Computed values

* ZnCd2S2Se in P1: r2SCAN enthalpy of formation -0.72 eV/atom
* Mn₄AlSnGe in P4mm: r2SCAN enthalpy of formation -0.09 eV/atom
* Y₂VTe₅ in Cmcm: r2SCAN+rVV10 enthalpy of formation -1.18 eV/atom
* TbAl₂Si₂ in P3̄m1: SevenNet-l3i5 (machine-learned potential) enthalpy of formation -0.40 eV/atom
* Pb₂GeTe₃ in Immm: MS2 (remark: doubtful: it includes the strain energy of another functional's geometry) enthalpy of formation -0.24 eV/atom
* KGe3N3 in P21/c: r2SCAN enthalpy of formation -0.14 eV/atom
* PbMnIn2Br6 in P21/c: r2SCAN+U+rVV10 enthalpy of formation -0.95 eV/atom
* HfFeZn2 in P3m1: r2SCAN enthalpy of formation -0.17 eV/atom
* TaV₂C₂ in R3̄m: r2SCAN enthalpy of formation -0.59 eV/atom
* Ti₃FeAl₄ in P4/mmm: RPA@PBEsol (remark: doubtful: it includes the strain energy of another functional's geometry) enthalpy of formation -0.35 eV/atom
* Sc₁₂Ni₆Si in Im3̄: r2SCAN enthalpy of formation -0.39 eV/atom
* La₆SiP₂Se₃ in C2/m: r2SCAN+rVV10 enthalpy of formation -1.94 eV/atom
* LaNiSi in I4₁md: r2SCAN enthalpy of formation -0.73 eV/atom
* Ca₂ScCu₄Ge₃ in P4̄m2: SCAN (remark: doubtful: it includes the strain energy of another functional's geometry) enthalpy of formation -0.45 eV/atom
* YNi2Si2 in P4/nmm: r2SCAN enthalpy of formation -0.87 eV/atom
* Mg₃Zn₃S₂Te₂Se₂ in Cm: PET-MAD-S 1.6 (machine-learned potential) enthalpy of formation -1.05 eV/atom
* Nb₂FeCo₃ in P6₃/mmc: r2SCAN enthalpy of formation -0.07 eV/atom
* Fe3IrCd in P-1: r2SCAN enthalpy of formation -0.03 eV/atom
* KSbTeSe in P3m1: r2SCAN+rVV10 enthalpy of formation -0.68 eV/atom
* Co₄H in P3̄m1: r2SCAN enthalpy of formation 0.05 eV/atom
* Mn₂RuGe in F4̄3m: r2SCAN enthalpy of formation -0.22 eV/atom
* Hf2ZrSnS7Te in Pm, 2 + 2 superlattice: rev-vdW-DF2 enthalpy of formation -1.29 eV/atom
* ordered In₀.₅Ga₀.₅MoO₄ in P3̄m1: TM enthalpy of formation -1.78 eV/atom
* ZnCr₂O₄ (zinc chromite) in Fd3̄m: LAK enthalpy of formation -2.39 eV/atom; vs lab value: formation enthalpy = -1539 kJ/mol (third-law analysis of published high-temperature equilibria)